First-principles data

## Hg2ZnSe3 (P3m1)
PBEsol results
min. optical phonon freq. at Γ (imag. as negative): 20.29 cm^-1

## Cr3Si-type IrMo3, in the Nb3Ir lattice
PBEsol results
min. optical phonon freq. at Γ (imag. as negative): 70.49 cm^-1

## hexagonal-diamond Ge (P63/mmc)
r²SCAN results
min. optical phonon freq. at Γ (imag. as negative): 54.99 cm^-1

## w-BN (P63mc), +1% biaxial strain in the (10-10) plane
PBEsol results
min. optical phonon freq. at Γ (imag. as negative): 465.8 cm^-1
average κ_L at room temperature: 643.2 W/m-K
in-plane (⊥ c) lattice thermal conductivity at room temperature: 661.2 W/m-K
κ_ph ∥ c at room temperature: 607.4 W/m-K
lattice thermal conductivity (κ_xx + κ_yy + κ_zz)/3 at room temperature with one isotope per element: 1214 W/m-K
lab value: unstrained BN (P63/mmc): thermal conductivity = 390 W/(m K) (polycrystal, in the basal plane, 295 K, steady state); unstrained BN (hexagonal, P63/mmc): thermal conductivity = 3 W/(m K) (along c, approximate value); unstrained BN (zinc blende, F-43m): thermal conductivity = 7.4 W/(cm K) (300 K, highest experimentally achieved)

## AlBNP (P3m1), +2.4% (0001) biaxial strain
PBEsol results
min. optical phonon freq. at Γ (imag. as negative): 174.3 cm^-1
average κ_L at room temperature: 140.5 W/m-K
in-plane (⊥ c) lattice thermal conductivity at room temperature: 160.1 W/m-K
κ_ph ∥ c at room temperature: 101.4 W/m-K
lattice thermal conductivity (κ_xx + κ_yy + κ_zz)/3 at room temperature with one isotope per element: 143.3 W/m-K

## TiSiC2 (P3m1)
MACE-MPA-0 (machine-learned potential) results
min. optical phonon freq. at Γ (imag. as negative): 188.5 cm^-1

## RuMoNbTi (F-43m)
r²SCAN results
min. optical phonon freq. at Γ (imag. as negative): 199.3 cm^-1
e-ph coupling constant: 0.531
mean free path of electrons at room temperature: 5.811 nm

## InAg2Au (P-3m1)
PBEsol results
min. optical phonon freq. at Γ (imag. as negative): 48.83 cm^-1
phonon-limited in-plane resistivity ρ_ab at room temperature: 5.752 μΩ·cm
ρ_ph(300 K) along c: 7.030 μΩ·cm
e-ph coupling constant: 0.336
mean free path of electrons at room temperature: 15.92 nm

## Pb2Cu3Ag3 (Pmm2)
PET-OMat-S (machine-learned potential) results
min. optical phonon freq. at Γ (imag. as negative): 27.30 cm^-1

## alpha-molybdenum diboride (P6/mmm)
PBEsol results
min. optical phonon freq. at Γ (imag. as negative): 296.4 cm^-1

## cubic strontium difluoride
LDA results
min. optical phonon freq. at Γ (imag. as negative): 244.7 cm^-1

## L12 Rh3Ti
RPBE results
min. optical phonon freq. at Γ (imag. as negative): 154.2 cm^-1

## tetragonal Cu2BaS2
PBEsol results
min. optical phonon freq. at Γ (imag. as negative): 77.70 cm^-1

## carbon (C) (Fd-3m), uniaxial strain ε = -0.8% along [001]
PET-OMAD-S (machine-learned potential) results
min. optical phonon freq. at Γ (imag. as negative): 1281 cm^-1
average κ_L at room temperature: 2083 W/m-K
in-plane (⊥ c) lattice thermal conductivity at room temperature: 2079 W/m-K
κ_ph ∥ c at room temperature: 2092 W/m-K
lattice thermal conductivity (κ_xx + κ_yy + κ_zz)/3 at room temperature with one isotope per element: 2781 W/m-K
lab value: unstrained C (diamond, Fd-3m): thermal conductivity = 2000 W/(m K) (293 K), thermal conductivity = 2000 W/(m K) (type I)

## zinc monoxide (ZnO), uniaxial strain ε = +2.25% along [0001]
Tersoff (force field) results
min. optical phonon freq. at Γ (imag. as negative): 30.33 cm^-1

## CuMn3F8 (P-42m)
PET-OMat-S (machine-learned potential) results
min. optical phonon freq. at Γ (imag. as negative): -99.59 cm^-1

## TlYSe2 (R-3m)
PBEsol results
min. optical phonon freq. at Γ (imag. as negative): 46.68 cm^-1
⟨ε_∞⟩: 8.664
isotropically averaged linear thermal expansion coefficient (TEC) at room temperature: 17.49 10⁻⁶/K
CTE perpendicular to c at room temperature: 13.70 10⁻⁶/K
α_c at room temperature: 25.07 10⁻⁶/K
Grüneisen constant γ at room temperature: 1.622

## Al2GaAsN4 (I-42m)
PET-OMat-S (machine-learned potential) results
min. optical phonon freq. at Γ (imag. as negative): 133.1 cm^-1

## Ag2Co3Ce (P6/mmm)
PET-OMat-S (machine-learned potential) results
min. optical phonon freq. at Γ (imag. as negative): -49.27 cm^-1

## YB2 (P6/mmm), on the lattice of ScB2
PET-OMAD-S (machine-learned potential) results
min. optical phonon freq. at Γ (imag. as negative): 464.9 cm^-1

## strontium hafnium oxide (SrHfO3) (R3m), 10 GPa
PBEsol results
remark: doubtful
min. optical phonon freq. at Γ (imag. as negative): -28.25 cm^-1

## Al2AgCo (Fm-3m)
PET-OMat-S (machine-learned potential) results
min. optical phonon freq. at Γ (imag. as negative): 123.3 cm^-1

## NbTaHf2C4 (P4/mmm)
r²SCAN results
min. optical phonon freq. at Γ (imag. as negative): 117.3 cm^-1

## TaTiB2 (P4/mmm)
PBEsol results
min. optical phonon freq. at Γ (imag. as negative): 201.2 cm^-1
phonon-limited in-plane resistivity ρ_ab at room temperature: 6.275 μΩ·cm
ρ_ph(300 K) along c: 6.129 μΩ·cm
e-ph coupling constant: 0.275
mean free path of electrons at room temperature: 15.86 nm